DFT results

r²SCAN+rVV10 predicts that PSi [No. 166] has a theoretical bandgap of 0.68 eV. In the lab, PSi (Cmc21) shows a band gap of 1.71 eV.

r2SCAN meta-GGA gives PtRh6Ru2 [No. 12] a theoretical bandgap of 0.00 eV.

HSE06 hybrid DFT predicts that BiSnSe [Cm] has a theoretical bandgap of 0.00 eV.

r2SCAN meta-GGA predicts that As2Na2SrZn [No. 26] has a theoretical bandgap of 0.43 eV.

HSE06 hybrid DFT gives Cu3Ga3Hg2Si4Te16 [No. 81] a theoretical bandgap of 1.50 eV.

HSE06+D3(BJ) gives TiAsTe4 [P2/m] a theoretical bandgap of 0.00 eV.

r2SCAN meta-GGA predicts that AlIn5Nb [No. 127] has a theoretical bandgap of 0.00 eV.

DD-r²SCANH gives Ca2O4Si [No. 7] a theoretical bandgap of 6.13 eV.

HSE06 hybrid DFT predicts that laitakarite (Bi4SSe2) has a theoretical bandgap of 0.00 eV.

HISS+SOC predicts that ordered CdSe0.5Te0.5 [No. 156] has a theoretical bandgap of 0.98 eV.

HISS predicts that C4H11NO2S [No. 31] (+1.12% [100]/[001] shear strain) has a theoretical bandgap of 8.56 eV.

WC predicts that PSnTe3 [No. 2] has a theoretical bandgap of 0.00 eV.